Within PBEsol, Zr6Al2P [P-62m] is found to have a cell volume per atom of 19.9 A^3/atom.
Zn3SeTe2 [No. 21] (ε_biax = -0.75% in the (001) plane) was studied in Stillinger-Weber (force field) (remark: doubtful: it relaxed to a cell whose proportions differ from the given one's by over 8%), where its cell volume per atom equals 24.7 A^3/atom.
Within PBEsol, WAs [No. 62] (ε_biax = +2% in the (001) plane) is found to have a cell volume per atom of 16.3 A^3/atom.
Cu4Ge2TeSSe4 [Cm] (1 + 1 superlattice) was studied in PBEsol, where its cell volume per atom equals 21.4 A^3/atom.
Within r2SCAN+SOC, RhPd4Pt4 [No. 8] is found to have a cell volume per atom of 14.9 A^3/atom.
magnesite (magnesium carbonate) [No. 167] was studied in B3LYP, where its cell volume per atom equals 9.5 A^3/atom. Experiment gives it a volume of 9.32 Å³/atom (diffraction).
TaVSe3 [No. 12] was studied in r2SCAN+rVV10, where its cell volume per atom equals 21.6 A^3/atom.
Within PBEsol, TiTa2NiAl8 [No. 69] is found to have a cell volume per atom of 15.2 A^3/atom.
strontium carbonate [No. 160] was studied in PBEsol, where its cell volume per atom equals 12.7 A^3/atom. As measured, SrCO3 (Pnma) has a volume of 12.95 Å³/atom (diffraction).
Cd2B [No. 164] was studied in LDA, where its cell volume per atom equals 15.5 A^3/atom.
Y7RhZr8N16 [No. 2] was studied in PBEsol, where its cell volume per atom equals 12.7 A^3/atom.
A random alloy of Pb0.486Sr0.514Te [Fm-3m] was studied in r2SCAN+rVV10, where its cell volume per atom equals 35.8 A^3/atom.
Within r2SCAN+U, Sr18Fe6Ru3O34 [No. 12] is found to have a cell volume per atom of 14.1 A^3/atom.
SmNpN2Te [No. 11] was studied in r2SCAN, where its cell volume per atom equals 21.2 A^3/atom.
Within LDA, Fr2K2OCl2 [No. 139] is found to have a cell volume per atom of 30.8 A^3/atom.
Within PET-OMat-S (machine-learned potential), Ni2Cu2Al [No. 139] (ε_biax = -2% in the (001) plane) is found to have a cell volume per atom of 11.7 A^3/atom.
Ba6CdAu [No. 139] was studied in PBEsol, where its cell volume per atom equals 45.1 A^3/atom.
Within PET-OMat-S (machine-learned potential), ZrRuSi2 [No. 166] is found to have a cell volume per atom of 15.9 A^3/atom.
Ni2Cu3Zn3 [No. 189] was studied in r2SCAN, where its cell volume per atom equals 12.1 A^3/atom.
Within r2SCAN+rVV10, MoTe [No. 176] is found to have a cell volume per atom of 27.2 A^3/atom.
Within r2SCAN+rVV10, lithium triflate [No. 14] is found to have a cell volume per atom of 12.8 A^3/atom. Measurements on it find a volume of 13.48 Å³/atom (173 K, diffraction).
Rh2CuAl [P4mm] was studied in HSE06, where its cell volume per atom equals 13.0 A^3/atom.
Within HSE06, ordered GaP0.875Sb0.125 [No. 121] (ε_biax = -0.8% in the (001) plane) is found to have a cell volume per atom of 21.0 A^3/atom.
Within PBEsol, rock-salt YS [Fm-3m] is found to have a cell volume per atom of 20.3 A^3/atom. Experimentally, YS (Fm-3m) has a volume of 20.65 Å³/atom (diffraction).